{"formula": "sphalerite-type CdTe", "case": "under an applied pressure of 4 GPa", "xc": "PBE", "cell volume per atom [Å^3/atom]": 33.3, "experiment": "CdTe (F-43m) at ambient pressure: volume = 34.01 Å³/atom (diffraction)"}
{"formula": "half-Heusler ZrIrSb", "case": "H interstitial", "xc": "r2SCAN+rVV10, against HSE06's band edges", "donor energy level below the bottom of the conduction band [eV]": 0.85, "acceptor level above the VBM [eV]": 1.24, "depth ΔE of the deepest defect level from the closer of E_c and E_v [eV]": 0.85}
{"formula": "L12 YIn₃", "xc": "LDA", "remark": "without LO-TO splitting", "maximum zone-center phonon frequency (no LO-TO splitting) [cm-1]": 174}
{"formula": "monoclinic TlBS₃", "sg": "#14", "case": "(010) surface plane, thickness t = 5.9 Å", "xc": "r2SCAN", "theoretical energy gap [eV]": 2.49}
{"formula": "cubic PaH₂", "sg": "#225", "xc": "r2SCAN", "cell volume per atom [Å^3/atom]": 12.7}
{"formula": "cubic SrIn", "sg": "#221", "xc": "PBEsol", "calculated density [g cm⁻³]": 5.25, "density of states at the Fermi energy [per eV per atom]": 0.55}
{"formula": "rutile RuO₂", "case": "(110) surface plane", "xc": "PBE", "workfunction [eV]": 5.39, "experiment": "RuO2 (tetragonal, P42/mnm): work function = 5.2 eV"}
{"formula": "fcc Ir", "sg": "#225", "case": "ε_biax = +3% in the (001) plane", "xc": "PBEsol", "room-temperature resistivity [micro-ohm cm]": 5.7, "experiment": "unstrained Ir (fcc, Fm-3m): resistivity = 4.9 μΩ cm (298 K)"}